First-principles data

With r2SCAN, we obtain for SrGe2As2 (P42mc) a bulk modulus K of 51 GPa. With r2SCAN, we obtain for TiNiGe (Pnma) a bulk modulus K of 172 GPa. Experimentally, ZrSiO4 (I41/amd) has a bulk modulus of 227.9 GPa (zircon, single crystal, 298 K, adiabatic, nonmetamict). With HSEsol, we obtain for zircon-type ZrSiO4 a bulk modulus K of 240 GPa. Calculations on SrPtAl3 (I4mm) with r2SCAN yield a bulk modulus K of 81 GPa. Experiment gives HgWO4 (C2/c) a bulk modulus of 72.7 GPa (powder, high-pressure X-ray diffraction to 16 GPa). With r2SCAN, we obtain for HgWO4 (C2/c) a bulk modulus K of 80 GPa. With r2SCAN, we obtain for MgZn2-type EuMg2 a bulk modulus K of 29 GPa. With r2SCAN, we obtain for ZrOs (Pm-3m) a bulk modulus K of 220 GPa. With r2SCAN, we obtain for Ca2Au3Sn2 (R-3m) a bulk modulus K of 66 GPa.